First-principles data

| crystal | space group | system | method | remark | volume [Å³ per atom] | expt. |
|---|---|---|---|---|---|---|
| SiSe$_2$ | I$\bar{4}$2d, #122 | - | DFT (LDA) | - | 24.3 | SiSe2 (Ibam): volume = 28.25 Å³/atom (diffraction) |
| TiMoC$_2$ | R$\bar{3}$m, #166 | - | PET-OMat-S (machine-learned potential) | - | 10.2 | - |
| SrCaTi2O6 | Pmc21 | - | r2SCAN+rVV10 | - | 11.5 | - |
| C12H20N4O2 | P-1 | - | r2SCAN+rVV10 | - | 8.0 | - |
| V$_3$CP | Cmcm, #63 | (001)-plane biaxial strain: -1% | DFT-r2SCAN | - | 11.1 | - |
| AuPd$_4$Te | #65 | - | DFT-r2SCAN | - | 16.6 | - |
| Mn$_2$SbVO$_6$ | P2$_1$/c, #14 | - | DFT-HSE06 | not the ground state | 10.8 | - |
| SrCl$_2$ | Pnma, #62 | - | DFT-PBEsol | - | 29.2 | SrCl2 (Fm-3m): volume = 28.30 Å³/atom (diffraction) |
| Y$_6$AuSe$_2$S$_3$ | C2/m, #12 | - | DFT-r2SCAN | - | 22.9 | - |
| Sr$_2$La$_2$CuTi$_3$O$_{12}$ | P4/mmm, #123 | - | DFT-r2SCAN | - | 12.6 | - |
| Au$_6$Si$_2$O$_7$ | C2/m, #12 | - | MACE-MPA-0 (machine-learned potential) | - | 15.2 | - |
| ordered Si$_{0.5}$Ge$_{0.5}$ | P$\bar{3}$m1, #164 | (0001)-plane biaxial strain: -1.5% | WC | - | 20.9 | - |
| BeCdGe$_2$As$_4$ | Pc, #7 | - | DFT-r2SCAN | - | 22.4 | - |
| Cu$_2$TiS$_3$ | Cc, #9 | - | DFT-r2SCAN | - | 18.6 | - |
| CrCo$_4$Ga$_3$ | P4/mmm, #123 | pressurized to 12 GPa | DFT-PBEsol | - | 10.8 | - |
| InN | P4$_2$/mnm, #136 | - | DFT-r2SCAN | - | 16.3 | InN (P63mc): volume = 15.39 Å³/atom (diffraction) |